## C4H7I2NS2 [Cc, #9], at p = 10 GPa
HISS results
calculated band gap: 3.5 eV

## GeLa3S2 [Immm, #71]
r²SCAN+rVV10 results
calculated band gap: 0.0 eV

## AgKS [Cmcm, #63]
HSE results
calculated band gap: 2.6 eV

## BaBeN3Np [P-1, #2]
HSE results
calculated band gap: 1.9 eV

## CsF5OTiZn [Imma, #74]
HSE results
calculated band gap: 5.0 eV

## AlBa3InO6 [Cmcm, #63]
r²SCAN results
calculated band gap: 1.6 eV

## stibnite antimony trisulfide
r²SCAN0 results
calculated band gap: 2.7 eV
measured: band gap = 1.7 eV (orthorhombic stibnite, single crystal, optical absorption)

## F2Na5O4V [Amm2, #38]
HSE results
calculated band gap: 5.6 eV